Formula & Space group & System & experiment & Functional & Remark & Result \\
\hline
MgPbAt$_4$ & No. 12 & - & - & r2SCAN shifted to the HSE06 gap + spin-orbit coupling & - & refractive index at 589 nm nearly normal to the bc plane 3.20; refractive index n$_b$ at 589 nm 3.52; index of refraction at 589 nm for light polarized 5° from the c-axis 3.53 \\
Ag(110) deposited on InGaAs$_2$(100) [zincblende (110)] & - & - & - & r2SCAN+rVV10 with HSE06 band edges & this method failed a lab check: a barrier's change between two metals on one substrate & E$_c$ − E$_F$ at the interface 0.245 eV; E$_F$ − E$_v$ at the interface 0.314 eV \\
TiPoO$_4$ & No. 9 & - & - & r2SCANh & - & magnetic moment per atom 0.00 μ_B/atom \\
Hf$_3$Sn & No. 194 & at the lattice parameters of Ti$_3$Sn & - & r2SCAN & - & mean distance to the closest neighbouring atom 2.922 Å; average nearest-neighbor distance at the 12-coordinate Hf site 2.934 Å \\
MgMnP$_4$O$_{12}$ & No. 15 & - & - & r2SCAN+U & - & elastic stiffness constant C$_{46}$ -6.5 GPa \\
Cs$_3$SbO$_4$ & No. 62 & - & - & r2SCAN+rVV10 & - & m*$_{DOS}$ (electrons) 0.46 mₑ; effective density of states in the conduction band at 300 K 7.8e+18 cm^-3; ΔE to next CB 0.69 eV; effective mass of a hole (m*$_h$) 5.4 mₑ; valence band DOS mass 5.6 mₑ; 300 K effective density of valence-band states N$_V$ 3.3e+20 cm^-3 \\
YbPO4 & I41/a & at 600 K & - & r2SCAN & - & lattice thermal conductivity (k$_L$) 3.4 W m⁻¹ K⁻¹; κ$_L$ (isotopically pure) 3.4 W m⁻¹ K⁻¹; phonon thermal conductivity for a grain size of 100 nm 2.8 W m⁻¹ K⁻¹; thermal diffusivity α (lattice only) 1.0 mm²/s; ρc_v 3.44 MJ/(m³ K); heat-capacity-weighted anharmonic phonon linewidth as a percentage of frequency 2.6 \\
Sr$_2$Pt$_4$Sn$_3$Bi & No. 115 & - & - & r2SCAN & - & volume-specific absorption cross-section σ$_{abs}$/V of a small sphere in H₂O (400–700 nm) 29 μm²/μm³; volume-specific absorption cross-section σ$_{abs}$/V of a small sphere in H₂O (700–1350 nm) 5.0 μm²/μm³ \\
KZnSbS$_3$ & No. 11 & - & - & r2SCAN+rVV10 & - & m$_e$*[010] 0.29 mₑ; conduction-band effective mass at 6° from [101] 2.3 mₑ; conduction-band effective mass at 4° from [10$\bar{1}$] 12 mₑ \\
γ-Si$_3$N$_4$ & - & at the r2SCAN geometry & band gap 4.8 eV (c (cubic)) & HSE06 & - & computed band gap 4.74 eV \\
BaSnS$_3$ & No. 62 & T = 300 K & - & r2SCAN+rVV10 & - & percentage ratio of third-order to harmonic forces under classical thermal sampling 19; percentage share of four-phonon interactions in the scattering of heat-conducting phonons 5; off-diagonal contribution to lattice thermal conductivity in percent 7 \\
Y$_2$PdSi$_3$ & No. 191 & - & - & r2SCAN & - & mean imaginary dielectric constant ε₂ due to interband transitions at wavelengths of 800 to 2500 nm 15 \\
HfIrPdZn & No. 119 & - & - & r2SCAN & metallic, and in good metals electrons carry most of the heat & Pugh's ratio B/G 2.66; longitudinal sound velocity 4.53 km s⁻¹; shear wave velocity 2.27 km s⁻¹; Debye sound velocity v$_D$ 2.54 km s⁻¹; T$_{Debye}$ 303 K; minimum phonon thermal conductivity 0.81 W m⁻¹ K⁻¹ \\
α-Al$_2$O$_3$ & - & - & - & r2SCAN & - & VB1–VB2 splitting 0.00 eV \\
Sc$_2$GaGeO$_2$ & No. 115 & - & - & PBEsol & - & magnetic moment per atom 0.00 μ_B/atom \\
Rb$_2$NaNi$_2$F$_7$ & No. 139 & - & - & r2SCAN+U & - & magnetic moment per atom 0.00 μ_B/atom \\
NdMgNi$_4$H$_7$ & No. 216 & - & - & r2SCAN & - & mean atoms-in-molecules (AIM) charge on Nd 1.68 e; mean atoms-in-molecules (AIM) charge on Mg 1.68 e; mean atoms-in-molecules (AIM) charge on Ni 0.06 e; mean atoms-in-molecules (AIM) charge on H -0.52 e \\
AgPbSbS3 & P21/c & - & - & r2SCAN + spin-orbit coupling & - & spin splitting ΔE$_{VB}$ 0.00 meV; coefficient α of the SOC-induced valence-band spin splitting 0.00 eV Å; energy separation of the spin-split conduction bands 0.00 meV; conduction-band spin-splitting constant α 0.00 eV Å \\
BaP10 & Cmc21 & - & - & r2SCAN & - & Ba rms displacement from equilibrium along a, ⟨u_a²⟩^(1/2), at 298 K 0.152 Å; root-mean-square displacement of barium atoms along b at 298 K 0.122 Å; √⟨u_c²⟩ of Ba at 298 K 0.144 Å; P rms displacement from equilibrium along a, ⟨u_a²⟩^(1/2), at 298 K 0.099 Å; root-mean-square displacement of phosphorus atoms along b at 298 K 0.121 Å; √⟨u_c²⟩ of P at 298 K 0.106 Å \\
ScPdAl & No. 189 & - & - & r2SCAN & - & bandwidth of hyperbolic dispersion 0.00 eV; mean imaginary dielectric constant ε₂ due to interband transitions at wavelengths of 800 to 2500 nm 30 \\
AgGaTeSe & No. 9 & F-for-Te substitution & - & HSE06 & - & E(-1/+1) - E$_{VBM}$ 0.97 eV; E$_{CBM}$ - E(-1/+1) 0.32 eV \\
P4/mbm Mo3B2(100) on R-3 CaSnF6(01-12) & - & - & - & r2SCAN+rVV10 & - & shortest interfacial contact distance 1.99 Å; interface dipole potential step ΔV 0.53 eV \\
Tl$_2$Se$_3$ & No. 15 & - & - & r2SCAN+rVV10 & - & mean atomic volume 27.6 Å3/atom \\
YPSe$_2$S$_2$ & No. 2 & - & - & r2SCAN+rVV10 & - & convex hull distance ΔE$_{hull}$ 5 meV per atom; cohesion energy 4.35 eV/atom; density 3.82 g/cc \\
MgZn7S5Se3 & P3m1 & neutral S-on-Se antisite (site 3 of 3), 48-atom cell & - & r2SCAN & - & average nearest-neighbor outward relaxation at the defect site -0.088 Å; maximum host-atom displacement 0.092 Å \\
C$_{16}$H$_{12}$BrFO$_2$S & No. 2 & - & - & r2SCAN+rVV10 & - & sulfur 3p occupation number per atom 2.7; S 3p-band center vs. VBM (occupied states) -5.04 eV; bromine 4p occupation number per atom 5.0; Br 4p-band center vs. VBM (occupied states) -2.61 eV; fluorine 2p occupation number per atom 5.2; F 2p-band center vs. VBM (occupied states) -5.83 eV \\
CaZn$_2$F$_6$ & No. 60 & ion: Mn2+ & - & a hybrid's calculation of manganese's light (HSE06 ΔSCF on r2SCAN+U's structure, scaled to measurement) & - & emission energy E$_{em}$ of Mn²⁺ 2.324 eV \\
paraelectric LiNbO$_3$ & No. 167 & - & LiNbO3 (R3c): shear modulus 68 GPa, Young's modulus 170 GPa, Poisson's ratio 0.25, density 4.64 g/cm³ (298 K), bulk modulus 112 GPa & r2SCAN & - & rigidity modulus 103 GPa; elastic modulus (E) 254 GPa; Poisson's ratio ν 0.23; density 4.62 g/cc; incompressibility K 159 GPa; A^U 0.42 \\
Rb$_2$W$_2$O$_7$ & No. 14 & - & - & r2SCAN & - & magnetic moment per atom 0.00 μ_B/atom \\
Re$_6$ZnAl$_2$ & No. 139 & - & - & r2SCAN & with spin-orbit coupling & formation energy with respect to competing phases 54 meV per atom \\
La$_6$CrO$_{12}$ & No. 148 & - & - & r2SCAN & - & elastic stiffness constant C$_{15}$ -0.7 GPa \\
Fr$_3$CoO$_3$ & No. 11 & - & - & r2SCAN+U+rVV10 & - & electron effective mass along a direction 13° from [001] 6.7 mₑ; m$_e$*[010] 7.5 mₑ; m$_e$* (13° from a*) 9.9 mₑ \\